Calculated properties

Crystal & Space group & Case & Theory & Remark & Result & experiment \\
\hline
MoO$_{3}$ & I23 & - & r²SCAN+U & - & density 4.47 g/cm^3; E$_{hull}$ (compound itself excluded from the hull) -35 meV/atom & MoO3 (Pnma): density = 4.69 g/cm³ (298 K) \\
Co$_{3}$Cu$_{3}$Se$_{8}$ & R-3m & - & r²SCAN & - & N(E$_{F}$) 0.48 per eV per atom & - \\
barite (BaSO$_{4}$) & - & substitutional K on the Ba site (KBa), Δμ at the growth limit of lowest defect ΔH$_{f}$ & r²SCAN with HSE06 band edges & further charges may be stable & formation energy E$_{f}$ of the defect with charge 0 for a Fermi level at the top of the valence band 1.09 eV; formation energy E$_{f}$ of the defect with charge -1 for a Fermi level at the top of the valence band 2.63 eV & - \\
RuUSi(010) slab & Pnma & - & r²SCAN & - & work function Φ 3.42 eV & - \\
ZnRu$_{3}$Y$_{2}$ & R-3m & - & r²SCAN+SOC & - & spin-only saturation magnetization μ₀M_s 0.19 T & - \\
Bi$_{2}$CaO$_{4}$ & C2/m & valence-band holes & r²SCAN+SOC & - & Seebeck coefficient at 300 K and a carrier concentration of 1e+18 cm⁻³ 716 μV/K; Seebeck coefficient at 300 K and a carrier concentration of 1e+19 cm⁻³ 518 μV/K; Seebeck coefficient at 300 K and a carrier concentration of 1e+20 cm⁻³ 321 μV/K; Seebeck coefficient at 300 K and a carrier concentration of 1e+21 cm⁻³ 140 μV/K & - \\
Sc4Au2CuGa & R-3m & Sn substituting for Ga, 1 in 4 & GGA-PBEsol & - & mean density of states in a window of roughly ±0.4 eV centred on E$_{F}$ 0.827 states/eV per atom & - \\
Fm-3m Ag(111) on R-3c CaCO3(10-11) & - & - & r²SCAN+rVV10 & - & shortest film–substrate distance 2.50 Å; interface dipole barrier 0.83 eV & - \\
La8PdAu4 & R-3m & - & GGA-PBEsol & - & K$_{0}$ 41 GPa & - \\
BaRu2P2 & I4/mmm & - & r²SCAN & - & ρ(300 K) 21.0 μΩ-cm & - \\
Pt (001) on V$_{2}$O$_{5}$ (001) (shcherbinaite structure) & - & - & r²SCAN+rVV10 with HSE06 band edges & - & Φ$_{Bn}$ 0.542 eV & - \\
CoBa$_{2}$SbO$_{6}$ & Fm-3m & - & GGA-PBEsol & not the ground state & formation energy per atom -1.97 eV per atom & - \\
SnGa$_{9}$Mg$_{2}$ & P4/mmm & - & r²SCAN & - & elastic constant C$_{11}$ 67.2 GPa; elastic constant C$_{12}$ 49.0 GPa; elastic constant C$_{13}$ 53.8 GPa; elastic constant C$_{33}$ 65.9 GPa; elastic constant C$_{44}$ 1.5 GPa; elastic constant C$_{66}$ 15.0 GPa & - \\
chalcopyrite CaGeN$_{2}$ (001)/scheelite-type CaZnF$_{4}$ (001) heterojunction, fit 2 & - & - & r²SCAN+rVV10 with HSE06 band edges & - & valence band offset ΔE$_{v}$ (positive if lower in CaZnF$_{4}$) 4.47 eV; conduction band offset ΔE$_{c}$ (positive if lower in CaZnF$_{4}$) 0.660 eV & - \\
MnGa2Se4 & I-4 & - & r²SCAN & - & splitting between the top valence band and the next same-spin band 0.05 eV & - \\
ZnCoGeO4 & P4122 & - & HSE & - & theoretical smallest direct band-gap energy E$_{g}$,dir 3.46 eV & - \\
SnHfO$_{4}$ & Cmmm & vacant Hf site (VHf), Δμ at the growth limit of lowest defect ΔH$_{f}$ & r²SCAN with HSE06 band edges & - & formation energy E$_{f}$ of the defect with charge +3 for a Fermi level at the top of the valence band 6.05 eV; formation energy E$_{f}$ of the defect with charge +1 for a Fermi level at the top of the valence band 7.50 eV; formation energy E$_{f}$ of the defect with charge 0 for a Fermi level at the top of the valence band 8.77 eV; formation energy E$_{f}$ of the defect with charge -1 for a Fermi level at the top of the valence band 10.17 eV; formation energy E$_{f}$ of the defect with charge -3 for a Fermi level at the top of the valence band 13.22 eV; formation energy E$_{f}$ of the defect with charge -4 for a Fermi level at the top of the valence band 15.41 eV & - \\
cubic MgSe (100) with a hexagonal Zr$_{5}$Si$_{3}$ (10-10) overlayer & - & - & r²SCAN+rVV10 with HSE06 band edges & this method failed a lab check: a barrier's change between two metals on one substrate & Φ$_{Bn}$ 0.01 eV; Φ$_{Bp}$ 2.53 eV & - \\
Zn$_{2}$Ag$_{10}$Ca & Fmmm & - & r²SCAN & - & ħω_p 6.04 eV; rms Fermi velocity ⟨v_F²⟩^(1/2) 9.24 ×10⁵ m/s; product of resistivity and mean free path 13.0 ×10⁻¹⁶ Ω m²; minimum plasma frequency 5.78 eV; largest principal plasma frequency 6.48 eV; product of bulk resistivity and mean free path (ρ$_{0λ}$) along the optimal axis 11.5 ×10⁻¹⁶ Ω m² & - \\
Au$_{4}$Cs$_{5}$Br & Immm & - & r²SCAN+SOC & - & valence-band spin-splitting energy 0.00 meV; α (VB spin splitting) 0.00 eV Å; spin-orbit-induced spin splitting in the conduction band 0.00 meV; conduction band spin splitting parameter α$_{c}$ 0.00 eV Å & - \\
Co$_{2}$MoGe$_{3}$ & Pmc2$_{1}$ & - & r²SCAN & - & ħω_p 1.86 eV; rms Fermi velocity ⟨v_F²⟩^(1/2) 2.30 ×10⁵ m/s; product of resistivity and mean free path 35.5 ×10⁻¹⁶ Ω m²; minimum plasma frequency 0.50 eV; largest principal plasma frequency 2.64 eV; product of bulk resistivity and mean free path (ρ$_{0λ}$) along the optimal axis 18.4 ×10⁻¹⁶ Ω m² & - \\
Ir$_{3}$Ba$_{2}$O$_{9}$ & I23 & Co in dilute solid solution & r²SCAN & it replaces Ir & enthalpy of solution at saturation 0.99 eV; ΔV -4.7 Å³ per solute atom & - \\
Nb$_{2}$LaO$_{6}$Cl & Pnma & - & r²SCAN & - & m$_{h}$* along a 2.9 m_e; hole effective mass along the c axis 8.4 m_e; effective mass of holes in the b direction 22 m_e & - \\
Ag$_{3}$N$_{5}$O$_{6}$(010) slab & Cmc2$_{1}$ & top layer 2 O, then Ag & r²SCAN & - & mean in-plane tensile surface stress -0.3 N/m & - \\
AlBiBaO$_{4}$ & P2$_{1}$/m & - & r²SCAN & - & theoretical band-gap energy 3.37 eV & - \\
Fe$_{10}$ZrY & Pmmm & - & r²SCAN & - & magnetization M 1.95 μ_B/atom & - \\
YAu3Ga3 & P21/m & - & r²SCAN & - & bare Drude plasma energy 4.43 eV; unscreened plasma energy (minimum over polarisation directions) 3.23 eV; lowest plasmon frequency 13.21 eV; plasmonic figure of merit −ε′/ε″ at 633 nm 0.17; solar absorptance of an opaque sample 35 %; visible light transmission (VLT) through a 10 nm film 21 % & - \\
orthorhombic antiperovskite Ba$_{3}$GeO (010) with a bcc Na (110) overlayer & - & - & r²SCAN+rVV10 with HSE06 band edges & this method failed a lab check: a barrier's change between two metals on one substrate & Φ$_{Bn}$ 0.261 eV; Φ$_{Bp}$ 0.319 eV & - \\
Ga$_{2}$AgNaSe$_{4}$ & I-42m & - & GGA-PBEsol & - & formation energy per atom -0.57 eV per atom & - \\
LT-Mo$_{2}$ZrO$_{8}$ & - & - & GGA-PBEsol & - & cell volume per atom 18.0 A^3/atom & volume = 17.87 Å³/atom (diffraction) \\
Al$_{4}$Au$_{2}$LaSi & P4/nmm & - & r²SCAN & - & ε$_{2}$^inter(0.5 eV) 49; ε$_{2}$^inter(0.75 eV) 38; ε$_{2}$^inter(1 eV) 29; ε$_{2}$^inter(1.25 eV) 24; ε$_{2}$^inter(1.5 eV) 18; ε$_{2}$^inter(2 eV) 19 & - \\
AlGaAsP & R3m & - & r²SCAN & signs depend on the cell's orientation & electronic part of the linear electro-optic coefficient r$_{22}$ -1.75 pm/V; electronic part of the linear electro-optic coefficient r$_{33}$ 1.76 pm/V; electronic part of the linear electro-optic coefficient r$_{13}$ -1.33 pm/V; electronic part of the linear electro-optic coefficient r$_{51}$ -1.32 pm/V & - \\